The element iridium has a first ionisation energy of 8.97 eV. In the gas phase, platinum has a first ionisation energy of 8.96 eV as a free atom. Gold's first ionisation energy is 9.23 eV. What is the first ionisation energy of mercury? It is 10.44 eV. For thallium, the first ionisation energy is 6.11 eV. The measured first ionisation energy of lead is 7.42 eV. For bismuth, the first ionisation energy is 7.29 eV. What is the first ionisation energy of polonium? It is 8.42 eV. Astatine has a first ionisation energy of 9.32 eV. Radon has a first ionisation energy of 10.75 eV.